First-principles data

1. monoclinic calcium diphosphate (Ca₂P₂O₇) [C2/m]: optB88-vdW volume 13 Å³ per atom; vs experiment: Ca2P2O7 (P41): volume = 12.27 Å³/atom (diffraction)
2. cubic CaLaMg₄ [F-43m]: r²SCAN volume 28 Å³ per atom
3. tetragonal V₆IrSi [P-4m2]: r²SCAN volume 13 Å³ per atom
4. orthorhombic CsNdMnS₃ [Cmcm]: r2SCAN+rVV10 volume 29 Å³ per atom
5. Cs2HfF6 [P-3m1]: GGA-PBEsol volume 19 Å³ per atom; vs experiment: volume = 19.65 Å³/atom (diffraction)
6. orthorhombic MnNi₅ [Cmmm]: r²SCAN volume 11 Å³ per atom
7. tetragonal Ni₉GaGe₂ [P4/mmm]: r²SCAN volume 11 Å³ per atom
8. monoclinic Ca₂Tl₃Al [Cm]: r²SCAN volume 27 Å³ per atom
9. tetragonal NaMgN [P4/nmm]: r²SCAN volume 14 Å³ per atom
10. Hf2MoWO10 [Pm]: LDA volume 12 Å³ per atom
11. hexagonal BaCaAs₂ [P-6m2]: HISS volume 31 Å³ per atom
12. monoclinic KCoTiS₃ [P2₁/m]: r²SCAN volume 21 Å³ per atom
13. tetragonal Ba₄Mg₃Ga [P4/mmm]: r²SCAN volume 40 Å³ per atom
14. triclinic Ba₂PdMoTe₄ [P-1]: r²SCAN volume 33 Å³ per atom
15. hexagonal Y₆GaBi₂ [P-62m]: r2SCAN+rVV10 volume 29 Å³ per atom
16. Zr5O2S8 [C2/m]: r2SCAN+rVV10 volume 21 Å³ per atom
17. monoclinic In₃AsS₃ [Cm], uniaxial strain ∥ [001]: +1.5%: AM05 volume 29 Å³ per atom
18. tetragonal YIr₂Ge₂ [P4/nmm]: r²SCAN volume 18 Å³ per atom
19. ThFe2Co2Si2P10 [C2/m]: r2SCAN+rVV10 volume 14 Å³ per atom
20. triclinic Tl₂AgAsSe₄ [P1]: r2SCAN+rVV10 volume 27 Å³ per atom
21. tetragonal Au₂In₂SnSb [P-4m2]: TM volume 24 Å³ per atom
22. Ag6Zn5Sn [P2/m]: r²SCAN volume 17 Å³ per atom
23. BaPtAs [P-6m2]: HSE volume 26 Å³ per atom
24. monoclinic Cs₂HgSnI₄ [C2/m]: r2SCAN+rVV10 volume 44 Å³ per atom
25. Sr2RuO5 [Pnma]: r²SCAN volume 13 Å³ per atom
26. monoclinic ZrSbS₄ [C2/m]: r2SCAN+rVV10 volume 23 Å³ per atom
27. GaHCl [I4/mmm]: WC volume 24 Å³ per atom
28. CdIn2SnP4 [I-4]: HSE06+D3 volume 25 Å³ per atom
29. Na2CdUTe4 [P2/m]: r2SCAN+rVV10 volume 31 Å³ per atom
30. tetragonal In₂GaAlN₄ [P-42m], (001)-plane biaxial strain: -1%: PET-OMat-S (machine-learned potential) volume 13 Å³ per atom
31. Ba3Eu3Ca2Mg4 [I4/mmm]: MACE-MPA-0 (machine-learned potential) (remark: not the ground state) volume 41 Å³ per atom
32. hexagonal Hf₂CAs [P6₃/mmc]: r²SCAN volume 16 Å³ per atom